Simulation summary

Ba2LaNbO6 in C2/m, Mg substitutional on La (MgLa), at the chemical potential limit most favorable to the defect by r2SCAN with HSE06 band edges -> defect formation energy of the 0 charge state for E_F at the valence band edge 1.90 eV, defect formation energy of the -1 charge state for E_F at the valence band edge 2.94 eV
InGaAs2 in I-42d, holes by r2SCAN with spin–orbit coupling (remark: The undoped crystal's own electrons and holes change the coefficient by 10 μV/K or more up to 10¹⁸ per cm³ at 600 K and up to 10¹⁹ at 900 K, and the second set's often at heavier doping and lower temperature too. Those values, of which some even have their sign reversed, hang on the gap, and on giving electrons and holes the same relaxation time. r2SCAN usually makes a gap too narrow. HSE06 gives these bands a gap of 0.80 eV) -> absolute Seebeck coefficient S(T = 300 K) at doping level N = 1e+18 cm⁻³ 440 μV/K, absolute Seebeck coefficient S(T = 300 K) at doping level N = 1e+19 cm⁻³ 249 μV/K, absolute Seebeck coefficient S(T = 300 K) at doping level N = 1e+20 cm⁻³ 100 μV/K, absolute Seebeck coefficient S(T = 300 K) at doping level N = 1e+21 cm⁻³ 40 μV/K
PdAu in C2/m by r²SCAN -> theoretical E_g^SOC 0.00 eV
Ba3SrCl8 in I4/mmm by r2SCAN with spin–orbit coupling -> energy separation of the spin-split valence bands 0.00 meV, coefficient α of the SOC-induced valence-band spin splitting 0.00 eV Å, spin splitting Δ_CB 0.00 meV, conduction-band spin-splitting coefficient α 0.00 eV Å
Al5P2Sb3 in R3m, (11-20) face, t_film = 6.2 Å by HSE03 -> surface electron affinity (EA) 4.88 eV
In0.4375Al0.25Ga0.3125P/Ge on GaAs(110) by HSE06 with spin–orbit coupling (remark: this method failed a lab check: barrier for electrons) -> barrier height for electrons going from In0.4375Al0.25Ga0.3125P to Ge -0.332 eV
CsYSeS in P-3m1 by r2SCAN+rVV10 -> mean Bader basin volume V_Bader of Cs 35.7 Å³, mean Bader basin volume V_Bader of Y 15.1 Å³, mean Bader basin volume V_Bader of Se 36.7 Å³, mean Bader basin volume V_Bader of S 33.3 Å³
AlN in P42/mnm by HSE06 -> theoretical smallest direct gap 5.20 eV, theoretical E_g^SOC 5.20 eV [observed: AlN (F-43m): smallest direct gap = 5.93 eV (film, spectroscopic ellipsometry); AlN (wurtzite, P63mc): band gap = 6.3 eV (298 K)]